Simulation summary

Ba20As11 [P-1, #2]
functional: r²SCAN+rVV10
formation energy: -1.17 eV per atom

ZrTa2C2 [R-3m, #166], (01-18) surface
functional: r2SCAN meta-GGA
work function: 3.53 eV

K2WOCl5 [I4mm]
functional: v2-sregTM
density of states within about 0.2 eV of the Fermi level: 0.424 states/eV per atom

La4Ge3 [I-43d, #220], (1 1 0) surface, terminated by half a layer of Ge, with LaGe beneath
functional: r2SCAN meta-GGA
mean surface energy: 1.08 J/m²
mean tensile surface stress averaged over directions: 0.0 N/m

Na2Ir(OH)6 [P-1, #2], (0 1 0) surface, H-terminated, with O beneath
functional: r²SCAN+rVV10
tensile surface stress averaged over directions: 0.2 N/m

RbLiCdS2 [I-4m2]
functional: r²SCAN+rVV10
bulk modulus: 30 GPa

CsLiGaI3 [P21/m]
functional: r²SCAN+rVV10
mean Bader charge (Cs): 0.82 e
mean Bader charge (Li): 0.89 e
mean Bader charge (Ga): 0.55 e
mean Bader charge (I): -0.75 e

Ca2CuSe3 [Pnma, #62]
functional: r2SCAN meta-GGA
formation energy: -1.49 eV per atom

Hf2ZrC2N [I4mm]
functional: PET-OMAD-S (machine-learned potential)
volume: 12.1 Å³ per atom

LiTa3O8 [C2/c]
functional: r²SCAN + SOC
valence spin splitting: 0.00 meV
valence spin splitting coefficient α: 0.00 eV Å
conduction spin splitting: 0.00 meV
conduction spin splitting coefficient α: 0.00 eV Å

YTeF [P63/mmc], +2.4% uniaxial strain along [11-20]
functional: r2SCAN meta-GGA
energy relative to the unstrained cell: 3.154 meV/atom
uniaxial stress, positive in tension: 1.766 GPa

ordered NiGe0.75Si0.25 [P21/m, #11], (0 0 1) surface, Ge-terminated, with Ni and Ni beneath
functional: r2SCAN meta-GGA
surface energy: 1.53 J/m²

ZrSe3 [P21/m, #11], (0 0 1) surface
functional: r²SCAN+rVV10
surface energy: 0.17 J/m²

PtNiCuAl [Pmmm, #47]
functional: optPBE-vdW
formation energy: -0.56 eV per atom

TbPd2Ga [Pnma, #62]
functional: r2SCAN meta-GGA
width of hyperbolic range: 0.00 eV
mean interband ε2 from 800 to 2500 nm: 32

CdZn3SeTe3 [Amm2]
functional: r2SCAN meta-GGA
lowest optical phonon at the zone centre (negative if imaginary): 39.55 cm⁻¹
mean electronic relative permittivity: 7.502
long-wavelength refractive index (mean over directions): 2.739

orthorhombic LaFeO3 [Pnma]
functional: DFT-LDA
formation energy: -2.72 eV per atom
observed: formation enthalpy = -1351 kJ/mol (compiled experimental thermochemistry)

mullite-type Bi2Fe2Al2O9
functional: r²SCAN+U
elastic constant (C11): 143 GPa
elastic constant (C12): 72.0 GPa
elastic constant (C13): 59.8 GPa
elastic constant (C22): 170 GPa
elastic constant (C23): 64.3 GPa
elastic constant (C33): 213 GPa

ordered Hf0.5Zr0.5Si [Pmc21, #26]
functional: r2SCAN meta-GGA
remark: metallic, and in good metals electrons carry most of the heat
bulk over shear modulus: 1.53
longitudinal sound speed: 6.08 km/s
transverse sound speed: 3.59 km/s
mean sound speed: 3.98 km/s
Debye temperature: 458 K
minimum lattice thermal conductivity: 1.1 W/(m K)

Bi2VSbO6(SeO4)2 [P-31c, #163]
functional: r²SCAN+rVV10
magnetic moment: 0.00 μB per atom

amorphous Ge0.25Te0.4Se0.35
functional: r²SCAN+rVV10
remark: a learned potential made the glass
static dielectric constant: 15.6

CaMgAsCl [R-3m], at 6 GPa
functional: HSE06+D3
lowest optical phonon at the zone centre (negative if imaginary): 92.11 cm⁻¹

CuHg2GaSe4 [I-42m, #121]
functional: r²SCAN+rVV10
formation energy: -0.38 eV per atom

RbPt2O3 [R-3m, #166]
functional: r²SCAN + SOC
valence spin splitting: 0.00 meV
valence spin splitting coefficient α: 0.00 eV Å
conduction spin splitting: 0.00 meV
conduction spin splitting coefficient α: 0.00 eV Å

MnPd2Au5 [Pbam]
functional: r2SCAN meta-GGA
quadrupole coupling size (Pd): 37.7 MHz
highest NQR line (Pd): 11.3 MHz

ordered AgIn0.5Ga0.5Se2 [I-42m, #121]
functional: HSE06 hybrid DFT
calculated band gap: 0.82 eV
observed: AgIn0.5Ga0.5Se2 (alloy, I-42d): band gap = 1.4 eV (optical transmission edge)

La5Rh [C2/m, #12]
functional: r2SCAN meta-GGA
remark: metallic, and in good metals electrons carry most of the heat
bulk over shear modulus: 1.81
longitudinal sound speed: 2.60 km/s
transverse sound speed: 1.46 km/s
mean sound speed: 1.63 km/s
Debye temperature: 150 K
minimum lattice thermal conductivity: 0.30 W/(m K)

In3Ga3P4Sb2 [P3m1, #156], +1.5% shear strain between [11-20] and [1-100]
functional: PET-OMat-S (machine-learned potential)
lowest optical phonon at the zone centre (negative if imaginary): 27.17 cm⁻¹

LaSbO3 [R3m, #160]
functional: r²SCAN shifted to the HSE06 gap
refractive index at long wavelengths: 1.89
electronic permittivity: 3.58
refractive index at 589 nm: 1.94
birefringence at long wavelengths: 0.045
birefringence at 589 nm: 0.052
Abbe number: 28

TiPd4Zn2Sn [P4/mmm]
functional: r2SCAN meta-GGA
plasma frequency: 4.88 eV
rms Fermi velocity: 4.88 ×10⁵ m/s
resistivity times mean free path: 10.8 ×10⁻¹⁶ Ω m²
lowest plasma frequency: 4.78 eV
highest plasma frequency: 4.93 eV
resistivity times mean free path along best axis: 10.3 ×10⁻¹⁶ Ω m²

KZn2(BO3)Cl2 [R32, #155], Va_O
functional: r²SCAN with HSE06 band edges
remark: further charges may be stable
transition level above valence band (+2/0): 2.22 eV
transition level below conduction band (+2/0): 3.37 eV

Ag3AuSe2 [R32, #155], +2% uniaxial strain along [11-20]
functional: HSE06 hybrid DFT
volume: 22.7 Å³ per atom
observed: unstrained Ag3AuSe2 (I4132): volume = 20.52 Å³/atom (diffraction)